Simulation summary

## Cs₂HgSnTe₄ (I-42m, #121)
DFT-r2SCAN results
volumetric mass density: 5.60 g/cm3
signed distance to the hull of all other phases (positive above): -10 meV/atom

## SnPO3F (Cc)
DFT-PBEsol results
formation enthalpy: -2.1 eV atom⁻¹

## TlLaS4 (P4/nbm)
DFT-r2SCAN results
theoretical bandgap energy: 1.6 eV

## Ba₂AuAs (R-3m, #166)
DFT-r2SCAN results
volume: 38 Å^3/atom

## BaCuInH₆ (F-43m, #216), (110) face, t_film = 10.8 Å
DFT-PBE results
remark: doubtful: it includes the strain energy of another functional's geometry
surface energy: 0.5 J/m2

## Ge₇Si₅ (P3m1, #156)
LAK results
theoretical direct band gap: 0.792 eV

## K₂PtP₂ (Cmcm, #63)
an optimally tuned hybrid with spin-orbit coupling results
theoretical bandgap energy: 1.2 eV

## GaSbCl (P-3m1, #164)
DFT-HSE06 results
theoretical lowest direct bandgap: 0.97 eV

## LiI (Pm-3m, #221)
DFT-HSE06 results
theoretical bandgap energy: 3.0 eV
measured: LiI (Fm-3m): band gap 6.0 eV

## MgZrI₄ (P3m1, #156)
DFT-r2SCAN results
volume: 34 Å^3/atom

## B1 RbBr
DFT-PBEsol results
νH: 0.287
vL (polycrystal): 2.604 km/s
transverse elastic wave velocity in the polycrystal: 1.424 km/s
Debye characteristic temperature from elastic data: 138.0 K
measured: Poisson's ratio 0.29 (polycrystal, 298 K), longitudinal speed of sound 2.585 km/s (rock salt, single crystal, 295 K, Hill average of single-crystal constants, ultrasonic pulse), transverse speed of sound 1.382 km/s (NaCl structure, polycrystal, derived from elastic constants and density, VRH average), Debye temperature 134 K (NaCl type, calorimetric)

## La₂BePdO₆ (R-3, #148)
DFT-r2SCAN results
volume: 11 Å^3/atom

## K₂SnO₂F₂ (I4/mmm, #139)
r²SCAN+rVV10 results
net magnetic moment μ: 0.0 μB/atom

## OsN₂F₄ (C2/m, #12)
DFT-r2SCAN results
volumetric mass density: 4.28 g/cm3
signed distance to the hull of all other phases (positive above): 90 meV/atom
atomization energy per atom: 4.27 eV atom⁻¹

## ZnBeB₂O₅ (P2₁/c, #14)
DFT-r2SCAN results
Debye sound velocity: 4.43 km/s
max. P-wave velocity VP over all directions: 9.22 km/s
lowest elastic wave velocity along any direction: 2.80 km/s
polycrystalline specific acoustic impedance ρv_L: 23.3 MRayl
Cahill–Watson–Pohl κL,min at T = 300 K: 1.43 W m-1 K-1

## MgHfZr (Cmcm)
DFT-r2SCAN results
formation enthalpy: 0.1 eV atom⁻¹

## Cu3I2Cl (P-3m1)
r²SCAN+rVV10 results
net magnetic moment μ: 0.0 μB/atom

## CaMg₂NiIn₂ (Cmcm, #63)
DFT-r2SCAN results
spin polarization of the current (negative for minority spin): 0.0 %
ħω_p (minimum over directions): 4.14 eV
maximum plasma frequency over all directions: 5.28 eV
ρλ product: 14.7 10⁻¹⁶ Ω m²
best-axis ρλ product: 11.9 10⁻¹⁶ Ω m²
ρλ figure of merit along the least favorable axis: 17.4 10⁻¹⁶ Ω m²

## HfSiC₂ (R3m, #160)
DFT-r2SCAN results
length of lattice vector a: 3.299 angstrom
length of lattice vector c: 16.68 angstrom
volumetric mass density: 7.309 g/cm3
mean nearest-neighbour distance: 1.965 angstrom
shortest Hf–neighbor distance in the first coordination shell: 2.096 angstrom
d_max from Hf to its first coordination shell: 2.213 angstrom

## LiNiVF₆ (P4₂nm, #102), element: Li
r²SCAN+U results
mean binding energy of the Li: 4.49 eV per atom
mean voltage for removing all the Li: 4.49 V
swelling with the Li, against the emptied crystal: 0.6 %
energy above rivals with all the Li removed: 31 meV per atom
mean voltage of taking out all its Li: 4.49 V

## MgCoGe (P4/nmm, #129), nonmagnetic calculation
DFT-r2SCAN results
bulk modulus B0: 104 GPa

## HfPt₃Se₄Te₄ (P3m1, #156), atomically thin sheet, 1-layer slab
r²SCAN+D3(BJ) results
energy of cleavage: 0.4 J/m2

## NaSnBr3 (R3c)
r²SCAN, of the electrons alone, at long wavelengths results
birefringence magnitude: 0.001
refractive index n: 2.033

## hexagonal La2O2S (P-3m1)
DFT-r2SCAN results
volume: 20 Å^3/atom
measured: volume 19.70 Å³/atom (diffraction)

## Zn₂AlCr₃Se₈ (R-3m, #166)
DFT-r2SCAN results
volumetric mass density: 5.35 g/cm3
signed distance to the hull of all other phases (positive above): 6 meV/atom
atomization energy per atom: 3.55 eV atom⁻¹

## zincblende BAs, +2.4% uniaxial strain parallel to [111]
DFT-PBEsol results
remark: without LO-TO splitting
highest optical phonon frequency at Γ: 686 cm^-1
measured: unstrained BAs (zinc blende, F-43m): highest zone-centre phonon 698 cm⁻¹ (single crystal, 294 K, Raman spectroscopy)

## RaPd₃ (P-62m, #189)
DFT-r2SCAN results
volumetric mass density: 8.77 g/cm3
signed distance to the hull of all other phases (positive above): 74 meV/atom
atomization energy per atom: 3.77 eV atom⁻¹
electronic density of states at the Fermi level N(EF): 0.52 per eV per atom

## Ni₂ScRuO₆ (R3, #146)
r²SCAN+U results
volumetric mass density: 5.66 g/cm3
signed distance to the hull of all other phases (positive above): 22 meV/atom

## Li₃TaTe₄ (P-43m, #215)
DFT-r2SCAN results
volume: 37 Å^3/atom

## La3Y (Pm-3m)
r²SCAN+rVV10 results
net magnetic moment μ: 0.0 μB/atom

## Pb₃Be₃(TeO₆)(PO₄)₂ (P321, #150)
r²SCAN+rVV10 results
net magnetic moment μ: 0.0 μB/atom

## Rb2P2S6 (Immm)
r²SCAN+rVV10, averaged at 300 K results
mean hole effective mass mh*: 1.17 mₑ